When PrNi (Cmcm) is measured, the volume is 22.06 Å³/atom (diffraction). We ran r2SCAN on PrNi in Cmcm and found that its average volume per atom is 22 A^3/atom.
We ran PET-OMAD-S (machine-learned potential) on TiPtSi in #186 and found that its average volume per atom is 15 A^3/atom.
When Sc$_2$V$_4$Zn$_3$C$_3$ in #15 is calculated with r2SCAN, the average volume per atom is 13 A^3/atom.
We ran HSE06 on Ni$_3$Au$_3$Ag$_2$ in #42 (remark: doubtful: the cell isn't fully relaxed) and found that its average volume per atom is 16 A^3/atom.
We ran r²SCAN+rVV10 on Cd$_3$Al$_2$Ge$_3$O$_{12}$ garnet and found that its average volume per atom is 11 A^3/atom.
We ran r2SCAN on Mo$_2$Co$_3$Ir$_3$ in #187 and found that its average volume per atom is 13 A^3/atom.
We ran r2SCAN on Mn$_5$Os in #1 and found that its average volume per atom is 11 A^3/atom.
When RbBC$_4$N$_4$ (rubidium tetracyanoborate) in #88 is calculated with r²SCAN+rVV10, the average volume per atom is 18 A^3/atom.
When In$_4$AlN$_2$As$_3$ in #160 is calculated with r2SCAN, the average volume per atom is 22 A^3/atom.
We ran PET-MAD-S 1.6 (machine-learned potential) on AgLaCdF$_6$ in #174 and found that its average volume per atom is 14 A^3/atom.
We ran r2SCAN on BaLa$_2$MnSeS$_4$ in #140 and found that its average volume per atom is 25 A^3/atom.
When Au$_2$Cu$_2$SnBi in #107 is calculated with r2SCAN, the average volume per atom is 19 A^3/atom.
We ran SOGGA on Na2SrSe2 in P-3m1 and found that its average volume per atom is 27 A^3/atom.
We ran r²SCAN+rVV10 on PbLaO$_2$(NO$_3$) in #8 and found that its average volume per atom is 15 A^3/atom.
We ran MS-PBEl on Mg$_2$LaAs$_2$ in #164 and found that its average volume per atom is 24 A^3/atom.
We ran r2SCAN on GeRu2O6 in P42/mnm and found that its average volume per atom is 10 A^3/atom.
We ran HISS on Ga$_4$AlInN$_6$ in #65 (+1.6% [001] uniaxial strain) and found that its average volume per atom is 10 A^3/atom.
When PtInGa in P-62m is calculated with r2SCAN, the average volume per atom is 18 A^3/atom.
When K$_2$CdTe$_2$ in #72 is calculated with r²SCAN+rVV10, the average volume per atom is 37 A^3/atom.
We ran r2SCAN on ScAlIrO$_6$ in #163 and found that its average volume per atom is 11 A^3/atom.
We ran r2SCAN on Pt6In2B in Fm-3m and found that its average volume per atom is 15 A^3/atom.
When Sr2O(OH)2 in P-3m1 is calculated with r²SCAN+rVV10, the average volume per atom is 14 A^3/atom.
When lanthanum gold telluride (La5AuTe4) in I4/m, #87 is calculated with r²SCAN+rVV10, the average volume per atom is 33 A^3/atom.
We ran r2SCAN on Be4WO7 in F-43m and found that its average volume per atom is 9 A^3/atom.